DFT results

Crystal, Space group, Case, Theory, Result, expt.
Sr2Ag2IrO6, "C2/m, #12", -, r²SCAN, 4d orbital population per Ag atom (occupied states) 9.7; occupied Ag 4d band center relative to the valence band maximum -2.76 eV; 5d orbital population per Ir atom (occupied states) 6.1; occupied Ir 5d band center relative to the valence band maximum -5.05 eV; 2p orbital population per O atom (occupied states) 5.0; occupied O 2p band center relative to the valence band maximum -3.08 eV, -
Na2H4BO4Cl, "P4/nmm, #129", -, G0W0+BSE, binding energy E_b of the lowest-energy direct exciton 1.231 eV; BSE refractive index at 589 nm 1.550, "refractive index 1.519 (at 589 nm, in the basal plane)"
Sc6Co5Rh, "Cmmm, #65", -, r²SCAN, ρλ along the worst axis 24.9 ×10⁻¹⁶ Ω m²; spin polarization of the current 1 %, -
Sc3HfPd4, "R-3m, #166", -, PBEsol, formation energy per atom -0.83 eV/atom, -
SrCaRh2Zn, "Imm2, #44", -, PET-OMat-S (machine-learned potential), frequency of the lowest Γ-point optical mode (negative values denote imaginary frequencies) 75.18 cm^-1, -
InSnCrF6, P3, -, vdW-DF, largest atomic spin magnetic moment 2.783 μB, -
CuAlBr4, P-42c, "O on Br's site, in equilibrium with the phases into which the crystal would decompose", r2SCAN+rVV10 with HSE06 band edges, defect formation energy with E_F halfway between the VBM and CBM 2.38 eV, -
Y2PtAs2, P63mc, -, r²SCAN, reflectance dip wavelength 530 nm; minimum reflectance of the dip 37 %, -
Be2TiGeN4, Pmn21, "temperature: 300, grain: 20", "Boltzmann equation in PET-MAD, on a structure that the potential relaxed and DFT didn't", "mean phonon thermal conductivity κ_ph at room temperature from the Peierls-Boltzmann equation with a learned interatomic potential 33.43 W m⁻¹ K⁻¹; highest principal lattice thermal conductivity at room temperature from the Peierls–Boltzmann equation with a machine-learned force field 39.47 W m⁻¹ K⁻¹; Boltzmann-transport lattice thermal conductivity κ_l along the poorest-conducting direction at room temperature from a machine-learned force field 29.42 W m⁻¹ K⁻¹; max-to-min anisotropy ratio of the phonon thermal conductivity at room temperature from BTE calculations with a machine-learned force field 1.34; average isotopically pure lattice thermal conductivity at room temperature (BTE, machine-learning potential) 36.09 W m⁻¹ K⁻¹; phonon ⟨Γ/ω⟩ at room temperature (MLIP, BTE) 0.49 %", -
Rb3PdH5, P4/mbm, electrons, HSE06+SOC, absolute Seebeck coefficient S(T = 600 K) at doping level N = 1e+18 cm⁻³ -731 μV/K; absolute Seebeck coefficient S(T = 600 K) at doping level N = 1e+19 cm⁻³ -533 μV/K; absolute Seebeck coefficient S(T = 600 K) at doping level N = 1e+20 cm⁻³ -336 μV/K; absolute Seebeck coefficient S(T = 600 K) at doping level N = 1e+21 cm⁻³ -150 μV/K, -
VNiRh2, R-3m, -, r²SCAN, avg. Bader charge (V) 1.26 e; avg. Bader charge (Ni) -0.16 e; avg. Bader charge (Rh) -0.55 e, -
MgZnTeSe, "R3m, #160", Li_Mg center, r2SCAN+rVV10 with HSE06 band edges, (-1/0) acceptor level above the valence band 0.11 eV; (-1/0) acceptor level below the conduction band 2.43 eV, -